DFT results

When orthorhombic Bi3Te (bismuth telluride) (#25) is calculated with r2SCAN+rVV10, the L* (CIELAB colour) is 95, the CIELAB red-green coordinate a* is 1, the b* coordinate in CIELAB colour space is -1 and the CIE 1976 a,b chroma is 1.

We ran HSE06 on a (100)-oriented surface of monoclinic InPSe2S2 (#5) (S-terminated, with Se beneath, from the bulk band edges) and found that its E_vac − E_CBM is 3.91 eV.

When C21H14ClFO2 (P-1) is calculated with HSE06, the calculated min. direct gap is 3.17 eV and the calculated fundamental gap including spin–orbit effects is 3.17 eV.

When ZnIn6Ga3 (P21/c) is calculated with r2SCAN, the plasma energy ħω_p is 5.34 eV, the √⟨v_F²⟩ is 8.27 ×10⁵ m/s, the figure of merit ρ0λ is 15.3 ×10⁻¹⁶ Ω m², the plasma frequency along the direction where it is lowest is 5.05 eV, the ωp,max is 5.72 eV and the electrical resistivity times electron mean free path (ρ·λ) for transport along the best axis is 13.6 ×10⁻¹⁶ Ω m².

When LiTaPtHg (F-43m) is calculated with PET-OMat-S (machine-learned potential), the frequency of the lowest Γ-point optical mode (negative values denote imaginary frequencies) is 117.6 cm-1.

We ran r2SCAN with HSE06 band edges on a Sb dopant on a Ge site in stannite Cu2CdGeSe4 (#121) and found that its charge-state transition level (+/0) referenced to the VBM is 0.71 eV and its charge-state transition level (+/0) under the CBM is 0.14 eV.

We ran r2SCAN+D3(BJ) on NbOCl2Br (C2/m) and found that its frequency of the lowest Γ-point optical mode (negative values denote imaginary frequencies) is -131.5 cm-1.

We ran r2SCAN+rVV10 with HSE06 band edges on a F dopant on a Te site in tetragonal CsNaTe (cesium sodium telluride) (#129) and found that its no. of unpaired electrons for defect charge +1 is 0.00 and its no. of unpaired electrons for defect charge 0 is 1.

When cubic intermetallic HfNi5 (#216) is calculated with HSE06 (remark: doubtful: the cells may be in different spin or electronic states, so their differences needn't come from the stated change), the density of states within about 0.2 eV of the Fermi energy is 0.208 states/eV per atom.

We ran r2SCAN on monoclinic NiP2 and found that its V/N is 14.7 Å3/atom. Measurements on it find a volume of 14.50 Å³/atom (diffraction).

We ran r2SCAN on triclinic SrLa7Cu3ZnO16 (#1) and found that its mean Bader atomic volume of strontium is 16.0 Å³, its mean Bader atomic volume of lanthanum is 18.0 Å³, its mean Bader atomic volume of copper is 8.2 Å³, its mean Bader atomic volume of zinc is 7.9 Å³ and its mean Bader atomic volume of oxygen is 12.8 Å³.

When orthorhombic V2SiO5 (#70) (temperature: 600 K) is calculated with r2SCAN+U, the phononic part of the thermal conductivity for heat flow along the crystallographic a axis is 8.2 W/(m K), the κL along b is 7.8 W/(m K) and the lattice thermal conductivity κl in the c direction is 3.5 W/(m K).

We ran LAK on Ag2NiAl4 (R-3m) and found that its E_form is 0.01 eV atom⁻¹.

We ran r2SCAN + SOC on mobile holes (h⁺) in monoclinic Mg3TeSe2 (#9) and found that its Seebeck coefficient (1e+18 cm⁻³ doping, 300 K) is 591 uV/K, its Seebeck coefficient (1e+19 cm⁻³ doping, 300 K) is 395 uV/K, its Seebeck coefficient (1e+20 cm⁻³ doping, 300 K) is 215 uV/K and its Seebeck coefficient (1e+21 cm⁻³ doping, 300 K) is 74 uV/K.

We ran r2SCAN on davidlloydite (Zn3(AsO4)2·4H2O) and found that its calculated min. direct gap is 3.84 eV.

When the 237Np Mössbauer spectrum of Cs2NpTe3 (Cmcm) is calculated with r2SCAN+rVV10, the Np IS vs. NpAl2 is 13 mm/s.